{"compound": "Cu2InGaSe4", "space_group": "I-4", "method": "GGA-PBEsol", "lowest optical phonon at the zone centre (negative if imaginary) [cm⁻¹]": 56.90, "mean linear thermal expansion coefficient at 300 K [10⁻⁶/K]": 7.533, "mean Grüneisen parameter at 300 K": 0.868, "heat capacity at constant pressure at 300 K [J/(mol K)]": 191.12, "entropy at 298.15 K [J/(mol K)]": 302.16}
{"compound": "hcp Cu", "method": "PET-OMAD-S (machine-learned potential)", "lowest optical phonon at the zone centre (negative if imaginary) [cm⁻¹]": 105.2, "mean linear thermal expansion coefficient at 300 K [10⁻⁶/K]": 15.89, "thermal expansion coefficient across the c axis at 300 K [10⁻⁶/K]": 14.96, "thermal expansion coefficient along the c axis at 300 K [10⁻⁶/K]": 17.76, "mean Grüneisen parameter at 300 K": 2.088, "heat capacity at constant pressure at 300 K [J/(mol K)]": 24.23, "measured": "Cu (Fm-3m): linear thermal expansion coefficient = 16.5 10⁻⁶/K (wire); Cu (cubic, Fm-3m): linear thermal expansion coefficient = 17 10⁻⁶/K (298 K); Cu (fcc, Fm-3m): Grüneisen parameter = 1.96, heat capacity = 24.5 J/(mol K) (293 K)"}
{"compound": "Mg₂PtAg", "space_group": "No. 225", "method": "PET-OMAD-S (machine-learned potential)", "lowest optical phonon at the zone centre (negative if imaginary) [cm⁻¹]": 87.24, "mean linear thermal expansion coefficient at 300 K [10⁻⁶/K]": 18.00, "mean Grüneisen parameter at 300 K": 2.121, "heat capacity at constant pressure at 300 K [J/(mol K)]": 96.56, "entropy at 298.15 K [J/(mol K)]": 145.52}
{"compound": "MgCu₂GeTe₄", "space_group": "No. 121", "method": "GGA-PBEsol", "lowest optical phonon at the zone centre (negative if imaginary) [cm⁻¹]": 40.88, "mean linear thermal expansion coefficient at 300 K [10⁻⁶/K]": 6.355, "mean Grüneisen parameter at 300 K": 0.707, "heat capacity at constant pressure at 300 K [J/(mol K)]": 191.68, "entropy at 298.15 K [J/(mol K)]": 324.48}
{"compound": "TaMo₃", "space_group": "No. 123", "method": "PET-OMAD-S (machine-learned potential)", "lowest optical phonon at the zone centre (negative if imaginary) [cm⁻¹]": 123.9, "mean linear thermal expansion coefficient at 300 K [10⁻⁶/K]": 5.409, "thermal expansion coefficient across the c axis at 300 K [10⁻⁶/K]": 5.330, "thermal expansion coefficient along the c axis at 300 K [10⁻⁶/K]": 5.567, "mean Grüneisen parameter at 300 K": 1.581, "heat capacity at constant pressure at 300 K [J/(mol K)]": 94.16}
{"compound": "Zr₂N₂O", "space_group": "No. 139", "method": "r²SCAN", "lowest optical phonon at the zone centre (negative if imaginary) [cm⁻¹]": 169.0, "heat capacity at constant pressure at 300 K [J/(mol K)]": 93.05, "entropy at 298.15 K [J/(mol K)]": 93.40}
{"compound": "MgYAu₂", "space_group": "No. 225", "method": "DFT-LDA", "lowest optical phonon at the zone centre (negative if imaginary) [cm⁻¹]": 61.75, "mean linear thermal expansion coefficient at 300 K [10⁻⁶/K]": 14.01, "mean Grüneisen parameter at 300 K": 2.103, "heat capacity at constant pressure at 300 K [J/(mol K)]": 100.28, "entropy at 298.15 K [J/(mol K)]": 179.88}
{"compound": "Ta₃Pd", "space_group": "No. 223", "method": "PET-OMAD-S (machine-learned potential)", "lowest optical phonon at the zone centre (negative if imaginary) [cm⁻¹]": 94.78, "mean linear thermal expansion coefficient at 300 K [10⁻⁶/K]": 6.505, "mean Grüneisen parameter at 300 K": 1.674, "heat capacity at constant pressure at 300 K [J/(mol K)]": 97.44, "entropy at 298.15 K [J/(mol K)]": 154.48}
{"compound": "ZrPtSi", "space_group": "No. 62", "method": "PET-OMAD-S (machine-learned potential)", "lowest optical phonon at the zone centre (negative if imaginary) [cm⁻¹]": 83.04, "mean linear thermal expansion coefficient at 300 K [10⁻⁶/K]": 8.606, "mean Grüneisen parameter at 300 K": 1.964, "heat capacity at constant pressure at 300 K [J/(mol K)]": 68.94, "entropy at 298.15 K [J/(mol K)]": 89.40}
{"compound": "stannite Cu₂CdGeS₄", "method": "PET-OMAD-S (machine-learned potential)", "lowest optical phonon at the zone centre (negative if imaginary) [cm⁻¹]": 61.12, "mean linear thermal expansion coefficient at 300 K [10⁻⁶/K]": 5.509, "mean Grüneisen parameter at 300 K": 0.649, "heat capacity at constant pressure at 300 K [J/(mol K)]": 182.16, "entropy at 298.15 K [J/(mol K)]": 258.16}
{"compound": "TiRuRhAl", "space_group": "F-43m", "method": "r²SCAN", "lowest optical phonon at the zone centre (negative if imaginary) [cm⁻¹]": 239.4, "mean linear thermal expansion coefficient at 300 K [10⁻⁶/K]": 6.694, "mean Grüneisen parameter at 300 K": 1.713, "heat capacity at constant pressure at 300 K [J/(mol K)]": 89.96, "entropy at 298.15 K [J/(mol K)]": 96.80}
{"compound": "Ba₂GaTaO₆", "space_group": "No. 225", "method": "GGA-PBEsol", "lowest optical phonon at the zone centre (negative if imaginary) [cm⁻¹]": 126.1, "mean electronic relative permittivity": 4.889, "mean linear thermal expansion coefficient at 300 K [10⁻⁶/K]": 8.806, "mean Grüneisen parameter at 300 K": 1.714, "heat capacity at constant pressure at 300 K [J/(mol K)]": 206.7, "entropy at 298.15 K [J/(mol K)]": 227.3}
{"compound": "InPSSe₃", "space_group": "No. 1", "method": "PET-OMAD-S (machine-learned potential)", "lowest optical phonon at the zone centre (negative if imaginary) [cm⁻¹]": 44.48, "mean linear thermal expansion coefficient at 300 K [10⁻⁶/K]": 20.80, "mean Grüneisen parameter at 300 K": 0.784, "heat capacity at constant pressure at 300 K [J/(mol K)]": 138.54, "entropy at 298.15 K [J/(mol K)]": 222.48}
{"compound": "ZrSnTe", "space_group": "No. 129", "method": "PET-OMAD-S (machine-learned potential)", "lowest optical phonon at the zone centre (negative if imaginary) [cm⁻¹]": 77.82, "mean linear thermal expansion coefficient at 300 K [10⁻⁶/K]": 11.14, "thermal expansion coefficient across the c axis at 300 K [10⁻⁶/K]": 13.68, "thermal expansion coefficient along the c axis at 300 K [10⁻⁶/K]": 6.082, "mean Grüneisen parameter at 300 K": 1.737, "heat capacity at constant pressure at 300 K [J/(mol K)]": 73.41}
{"compound": "Ta3Cr", "space_group": "P4/mmm", "method": "GGA-PBEsol", "lowest optical phonon at the zone centre (negative if imaginary) [cm⁻¹]": 119.8, "mean linear thermal expansion coefficient at 300 K [10⁻⁶/K]": 7.082, "mean Grüneisen parameter at 300 K": 1.803, "heat capacity at constant pressure at 300 K [J/(mol K)]": 100.04, "entropy at 298.15 K [J/(mol K)]": 146.56}
{"compound": "K2HgSnTe4", "space_group": "I-42m", "method": "PET-OMAD-S (machine-learned potential)", "lowest optical phonon at the zone centre (negative if imaginary) [cm⁻¹]": 27.39, "mean linear thermal expansion coefficient at 300 K [10⁻⁶/K]": 26.61, "thermal expansion coefficient across the c axis at 300 K [10⁻⁶/K]": 24.44, "thermal expansion coefficient along the c axis at 300 K [10⁻⁶/K]": 30.96, "mean Grüneisen parameter at 300 K": 1.215, "heat capacity at constant pressure at 300 K [J/(mol K)]": 201.36}
{"compound": "cubic SnO₂", "space_group": "No. 205", "method": "PET-OMAD-S (machine-learned potential)", "lowest optical phonon at the zone centre (negative if imaginary) [cm⁻¹]": 96.50, "mean linear thermal expansion coefficient at 300 K [10⁻⁶/K]": 8.989, "mean Grüneisen parameter at 300 K": 1.947, "heat capacity at constant pressure at 300 K [J/(mol K)]": 57.75, "entropy at 298.15 K [J/(mol K)]": 56.70, "measured": "SnO2 (P42/mnm): heat capacity = 53.2 J/(mol K) (298.15 K), standard entropy = 49 J/(mol K) (298 K); SnO2 (rutile, P42/mnm): Grüneisen parameter = 0.892 (298 K, thermodynamic, from measured expansion, bulk modulus and heat capacity); SnO2 (tetragonal, P42/mnm): linear thermal expansion coefficient = 4 10⁻⁶/K"}
{"compound": "ordered Ge₀.₁₂₅Si₀.₈₇₅", "space_group": "No. 35", "method": "r²SCAN", "lowest optical phonon at the zone centre (negative if imaginary) [cm⁻¹]": 112.4, "mean linear thermal expansion coefficient at 300 K [10⁻⁶/K]": 2.710, "mean Grüneisen parameter at 300 K": 0.447, "heat capacity at constant pressure at 300 K [J/(mol K)]": 20.34, "entropy at 298.15 K [J/(mol K)]": 20.81}
{"compound": "AgBiSCl₂", "space_group": "No. 63", "method": "r²SCAN", "lowest optical phonon at the zone centre (negative if imaginary) [cm⁻¹]": 11.65, "mean linear thermal expansion coefficient at 300 K [10⁻⁶/K]": 20.18, "mean Grüneisen parameter at 300 K": 1.476, "heat capacity at constant pressure at 300 K [J/(mol K)]": 122.10, "entropy at 298.15 K [J/(mol K)]": 209.85}
{"compound": "tetragonal PdO", "space_group": "No. 131", "method": "PET-OMAD-S (machine-learned potential)", "lowest optical phonon at the zone centre (negative if imaginary) [cm⁻¹]": 157.0, "mean linear thermal expansion coefficient at 300 K [10⁻⁶/K]": 5.756, "thermal expansion coefficient across the c axis at 300 K [10⁻⁶/K]": 5.237, "thermal expansion coefficient along the c axis at 300 K [10⁻⁶/K]": 6.794, "mean Grüneisen parameter at 300 K": 1.028, "heat capacity at constant pressure at 300 K [J/(mol K)]": 38.88, "measured": "linear thermal expansion coefficient = 6.7 10⁻⁶/K (tetragonal, along a, 293 to 1023 K), linear thermal expansion coefficient = 7.7 10⁻⁶/K (tetragonal, along c, 293 to 1023 K), heat capacity = 31.4 J/(mol K) (298 K)"}
{"compound": "NbIrSi", "space_group": "No. 216", "method": "GGA-PBEsol", "lowest optical phonon at the zone centre (negative if imaginary) [cm⁻¹]": 236.5, "mean linear thermal expansion coefficient at 300 K [10⁻⁶/K]": 5.021, "mean Grüneisen parameter at 300 K": 1.525, "heat capacity at constant pressure at 300 K [J/(mol K)]": 67.65, "entropy at 298.15 K [J/(mol K)]": 78.99, "birefringence (extraordinary less ordinary index)": 0.000}
{"compound": "YScP₂", "space_group": "No. 166", "method": "r²SCAN", "lowest optical phonon at the zone centre (negative if imaginary) [cm⁻¹]": 161.4, "mean linear thermal expansion coefficient at 300 K [10⁻⁶/K]": 9.013, "thermal expansion coefficient across the c axis at 300 K [10⁻⁶/K]": 9.144, "thermal expansion coefficient along the c axis at 300 K [10⁻⁶/K]": 8.751, "mean Grüneisen parameter at 300 K": 1.436, "heat capacity at constant pressure at 300 K [J/(mol K)]": 91.24}
{"compound": "Sr₃BiO", "space_group": "No. 221", "method": "GGA-PBEsol", "lowest optical phonon at the zone centre (negative if imaginary) [cm⁻¹]": 77.39, "mean linear thermal expansion coefficient at 300 K [10⁻⁶/K]": 21.31, "mean Grüneisen parameter at 300 K": 1.773, "heat capacity at constant pressure at 300 K [J/(mol K)]": 125.75, "entropy at 298.15 K [J/(mol K)]": 211.15}
{"compound": "ordered Ga₀.₂₅Al₀.₇₅Sb", "space_group": "No. 121", "method": "GGA-PBEsol", "lowest optical phonon at the zone centre (negative if imaginary) [cm⁻¹]": 57.89, "mean linear thermal expansion coefficient at 300 K [10⁻⁶/K]": 3.952, "mean Grüneisen parameter at 300 K": 0.482, "heat capacity at constant pressure at 300 K [J/(mol K)]": 46.14, "entropy at 298.15 K [J/(mol K)]": 69.74}
{"compound": "ScTaO₄", "space_group": "No. 14", "method": "GGA-PBEsol", "lowest optical phonon at the zone centre (negative if imaginary) [cm⁻¹]": 80.42, "mean electronic relative permittivity": 5.399, "mean linear thermal expansion coefficient at 300 K [10⁻⁶/K]": 4.133, "mean Grüneisen parameter at 300 K": 0.959, "heat capacity at constant pressure at 300 K [J/(mol K)]": 114.36, "entropy at 298.15 K [J/(mol K)]": 112.38}
{"compound": "A15 Nb₃Au", "method": "r²SCAN", "lowest optical phonon at the zone centre (negative if imaginary) [cm⁻¹]": 78.53, "mean linear thermal expansion coefficient at 300 K [10⁻⁶/K]": 7.782, "mean Grüneisen parameter at 300 K": 1.946, "heat capacity at constant pressure at 300 K [J/(mol K)]": 100.80, "entropy at 298.15 K [J/(mol K)]": 152.80}
{"compound": "Hf3TaN", "space_group": "Pm-3m", "method": "PET-OMAD-S (machine-learned potential)", "lowest optical phonon at the zone centre (negative if imaginary) [cm⁻¹]": 113.3, "mean linear thermal expansion coefficient at 300 K [10⁻⁶/K]": 7.399, "mean Grüneisen parameter at 300 K": 1.614, "heat capacity at constant pressure at 300 K [J/(mol K)]": 112.50, "entropy at 298.15 K [J/(mol K)]": 172.75}
{"compound": "alpha-CdSO4", "space_group": "Pmn21", "system": "at 2 GPa", "method": "r²SCAN", "lowest optical phonon at the zone centre (negative if imaginary) [cm⁻¹]": 64.80, "mean linear thermal expansion coefficient at 300 K [10⁻⁶/K]": 9.913, "mean Grüneisen parameter at 300 K": 1.084, "heat capacity at constant pressure at 300 K [J/(mol K)]": 100.68, "entropy at 298.15 K [J/(mol K)]": 120.42, "measured": "CdSO4 (Pmn21) at ambient pressure: heat capacity = 99.6 J/(mol K) (298.15 K, calorimetry); CdSO4 (orthorhombic, Pmn21) at ambient pressure: standard entropy = 123 J/(mol K) (298 K)"}
{"compound": "InAlPAs", "space_group": "Pmm2", "method": "GGA-PBEsol", "lowest optical phonon at the zone centre (negative if imaginary) [cm⁻¹]": 75.76, "mean linear thermal expansion coefficient at 300 K [10⁻⁶/K]": 3.970, "mean Grüneisen parameter at 300 K": 0.538, "heat capacity at constant pressure at 300 K [J/(mol K)]": 89.60, "entropy at 298.15 K [J/(mol K)]": 120.36}
{"compound": "ordered AlAs₀.₂Sb₀.₈", "space_group": "No. 119", "method": "PET-OMAD-S (machine-learned potential)", "lowest optical phonon at the zone centre (negative if imaginary) [cm⁻¹]": 53.21, "mean linear thermal expansion coefficient at 300 K [10⁻⁶/K]": 1.797, "mean Grüneisen parameter at 300 K": 0.215, "heat capacity at constant pressure at 300 K [J/(mol K)]": 45.36, "entropy at 298.15 K [J/(mol K)]": 66.14}
{"compound": "chromatite (CaCrO₄)", "method": "PET-OMAD-S (machine-learned potential)", "lowest optical phonon at the zone centre (negative if imaginary) [cm⁻¹]": 56.46, "mean linear thermal expansion coefficient at 300 K [10⁻⁶/K]": 8.989, "thermal expansion coefficient across the c axis at 300 K [10⁻⁶/K]": 5.065, "thermal expansion coefficient along the c axis at 300 K [10⁻⁶/K]": 16.84, "mean Grüneisen parameter at 300 K": 0.874, "heat capacity at constant pressure at 300 K [J/(mol K)]": 111.48, "measured": "linear thermal expansion coefficient = 20.6 10⁻⁶/K (powder, along c, 298 to 848 K, variable-temperature X-ray diffraction)"}
{"compound": "SrMg2Bi2", "space_group": "P-3m1", "method": "GGA-PBEsol", "lowest optical phonon at the zone centre (negative if imaginary) [cm⁻¹]": 54.99, "mean linear thermal expansion coefficient at 300 K [10⁻⁶/K]": 15.32, "thermal expansion coefficient across the c axis at 300 K [10⁻⁶/K]": 13.58, "thermal expansion coefficient along the c axis at 300 K [10⁻⁶/K]": 18.81, "mean Grüneisen parameter at 300 K": 1.310, "heat capacity at constant pressure at 300 K [J/(mol K)]": 122.15}